AgInSe2 (space group R-3m) by DFT-PBEsol → lowest zone-centre optic mode frequency (negative when imaginary) 50.01 cm⁻¹, average linear thermal expansion coefficient at 300 K 18.86 ppm/°C, overall Grueneisen parameter (T = 300 K) 2.235, Cp(300 K) 102.12 J/(mol K), entropy at 298.15 K 177.52 J/(mol K); vs experimental value: AgInSe2 (chalcopyrite, I-42d): linear thermal expansion coefficient = -0.5 10⁻⁶/K (301 K, average over axes, X-ray powder diffraction)
AlB2-type ScB2, under an applied pressure of 10 GPa by DFT-PBEsol → lowest zone-centre optic mode frequency (negative when imaginary) 455.7 cm⁻¹, average linear thermal expansion coefficient at 300 K 4.513 ppm/°C, α⊥c(300 K) 3.323 ppm/°C, linear expansion coefficient α∥c at 300 K 6.893 ppm/°C, overall Grueneisen parameter (T = 300 K) 1.172, Cp(300 K) 46.74 J/(mol K); vs experimental value: ScB2 (P6/mmm) at ambient pressure: linear thermal expansion coefficient = 7.1 10⁻⁶/K (293 to 873 K, average over directions), linear thermal expansion coefficient = 4.9 10⁻⁶/K (along c, 303 to 1373 K)
theta-Al2Cu (space group I4/mcm), under an applied pressure of 3 GPa by DFT-PBEsol → lowest zone-centre optic mode frequency (negative when imaginary) 149.7 cm⁻¹, average linear thermal expansion coefficient at 300 K 13.06 ppm/°C, α⊥c(300 K) 10.59 ppm/°C, linear expansion coefficient α∥c at 300 K 18.02 ppm/°C, overall Grueneisen parameter (T = 300 K) 1.770, Cp(300 K) 70.05 J/(mol K); vs experimental value: Al2Cu (I4/mcm) at ambient pressure: linear thermal expansion coefficient = 16.1 10⁻⁶/K, heat capacity = 73.56 J/(mol K) (290 to 373 K, mean over 17-100 C)
anatase TiO2 (space group I41/amd) by DFT-PBEsol → lowest zone-centre optic mode frequency (negative when imaginary) 139.7 cm⁻¹, average linear thermal expansion coefficient at 300 K 5.078 ppm/°C, overall Grueneisen parameter (T = 300 K) 1.002, Cp(300 K) 56.22 J/(mol K), entropy at 298.15 K 51.90 J/(mol K); vs experimental value: linear thermal expansion coefficient = 10.2 10⁻⁶/K (anatase, polycrystal), heat capacity = 55.3 J/(mol K) (anatase, 298.15 K), standard entropy = 49.92 J/(mol K) (anatase, 298 K); TiO2 (rutile, P42/mnm): Grüneisen parameter = 1.3 (298 K)
niobium iron antimonide NbFeSb (space group F-43m) by DFT-PBEsol → lowest zone-centre optic mode frequency (negative when imaginary) 211.4 cm⁻¹, average linear thermal expansion coefficient at 300 K 6.545 ppm/°C, overall Grueneisen parameter (T = 300 K) 1.625, Cp(300 K) 69.12 J/(mol K), entropy at 298.15 K 83.58 J/(mol K); vs experimental value: linear thermal expansion coefficient = 9 10⁻⁶/K (polycrystal, 99% dense, 300 to 1073 K, push-rod dilatometer)
4H-ZnS (space group P63mc), started as P63mc by PET-OMAD-S (machine-learned potential) → lowest zone-centre optic mode frequency (negative when imaginary) 55.92 cm⁻¹, average linear thermal expansion coefficient at 300 K 6.777 ppm/°C, α⊥c(300 K) 6.753 ppm/°C, linear expansion coefficient α∥c at 300 K 6.825 ppm/°C, overall Grueneisen parameter (T = 300 K) 0.794, Cp(300 K) 45.24 J/(mol K); vs experimental value: ZnS (hexagonal, P63mc): linear thermal expansion coefficient = 6.5 10⁻⁶/K (in the basal plane); ZnS (phase not stated): Grüneisen parameter = 0.63 (298 K), heat capacity = 46.1 J/(mol K) (298 K); ZnS (zinc blende, F-43m): linear thermal expansion coefficient = 6.6 10⁻⁶/K (298 K); ZnS (α (hexagonal), P63mc): linear thermal expansion coefficient = 4.59 10⁻⁶/K (single crystal, along c)
B20 CoSi (space group P213) by PET-OMAD-S (machine-learned potential) → lowest zone-centre optic mode frequency (negative when imaginary) 186.4 cm⁻¹, average linear thermal expansion coefficient at 300 K 8.816 ppm/°C, overall Grueneisen parameter (T = 300 K) 1.791, Cp(300 K) 43.00 J/(mol K), entropy at 298.15 K 41.20 J/(mol K); vs experimental value: linear thermal expansion coefficient = 9.8 10⁻⁶/K (300 K, dilatometry), heat capacity = 10.6 cal/(mol K) (293 K), standard entropy = 42.7 J/(mol K) (298 K)
palladium silicide Pd2Si (space group Fm-3m) by DFT-PBEsol → lowest zone-centre optic mode frequency (negative when imaginary) 192.7 cm⁻¹, average linear thermal expansion coefficient at 300 K 9.266 ppm/°C, overall Grueneisen parameter (T = 300 K) 1.990, Cp(300 K) 70.53 J/(mol K), entropy at 298.15 K 90.87 J/(mol K); vs experimental value: Pd2Si (P-62m): linear thermal expansion coefficient = 15.5 10⁻⁶/K
lithium platinum antimonide Li2PtSb (space group F-43m) by DFT-PBEsol → lowest zone-centre optic mode frequency (negative when imaginary) 121.2 cm⁻¹, average linear thermal expansion coefficient at 300 K 16.88 ppm/°C, overall Grueneisen parameter (T = 300 K) 1.883, Cp(300 K) 92.64 J/(mol K), entropy at 298.15 K 126.40 J/(mol K)
chalcopyrite-type ZnSnSb2 by DFT-PBEsol → lowest zone-centre optic mode frequency (negative when imaginary) 42.75 cm⁻¹, average linear thermal expansion coefficient at 300 K 5.715 ppm/°C, overall Grueneisen parameter (T = 300 K) 0.631, Cp(300 K) 96.48 J/(mol K), entropy at 298.15 K 168.64 J/(mol K)
Ag-Al compound AgAl3 (space group R-3m) by DFT-PBEsol → lowest zone-centre optic mode frequency (negative when imaginary) 86.10 cm⁻¹, average linear thermal expansion coefficient at 300 K 18.23 ppm/°C, overall Grueneisen parameter (T = 300 K) 2.132, Cp(300 K) 96.92 J/(mol K), entropy at 298.15 K 123.24 J/(mol K)
chalcopyrite CuGaSe2 (space group I-42d) by DFT-PBEsol → lowest zone-centre optic mode frequency (negative when imaginary) 63.89 cm⁻¹, average linear thermal expansion coefficient at 300 K 7.689 ppm/°C, overall Grueneisen parameter (T = 300 K) 0.898, Cp(300 K) 95.00 J/(mol K), entropy at 298.15 K 144.84 J/(mol K); vs experimental value: linear thermal expansion coefficient = 13.1 10⁻⁶/K (chalcopyrite, along a, 300 to 670 K)
W-V-Ru compound WV2Ru (space group Fm-3m) by PET-OMAD-S (machine-learned potential) → lowest zone-centre optic mode frequency (negative when imaginary) 208.7 cm⁻¹, average linear thermal expansion coefficient at 300 K 6.100 ppm/°C, overall Grueneisen parameter (T = 300 K) 1.627, Cp(300 K) 92.24 J/(mol K), entropy at 298.15 K 108.44 J/(mol K)
C15 NaPt2 (space group Fd-3m) by DFT-PBEsol → lowest zone-centre optic mode frequency (negative when imaginary) 73.11 cm⁻¹, average linear thermal expansion coefficient at 300 K 9.537 ppm/°C, overall Grueneisen parameter (T = 300 K) 1.767, Cp(300 K) 73.56 J/(mol K), entropy at 298.15 K 112.41 J/(mol K)
alpha-ThSi2-type SrSi2 by DFT-PBEsol → lowest zone-centre optic mode frequency (negative when imaginary) 126.3 cm⁻¹, average linear thermal expansion coefficient at 300 K 14.09 ppm/°C, α⊥c(300 K) 15.27 ppm/°C, linear expansion coefficient α∥c at 300 K 11.74 ppm/°C, overall Grueneisen parameter (T = 300 K) 1.411, Cp(300 K) 70.05 J/(mol K)
Ni3Si (space group Pm-3m) by DFT-PBEsol → lowest zone-centre optic mode frequency (negative when imaginary) 208.8 cm⁻¹, average linear thermal expansion coefficient at 300 K 10.70 ppm/°C, overall Grueneisen parameter (T = 300 K) 2.114, Cp(300 K) 92.44 J/(mol K), entropy at 298.15 K 100.80 J/(mol K); vs experimental value: linear thermal expansion coefficient = 9 10⁻⁶/K (293 to 643 K)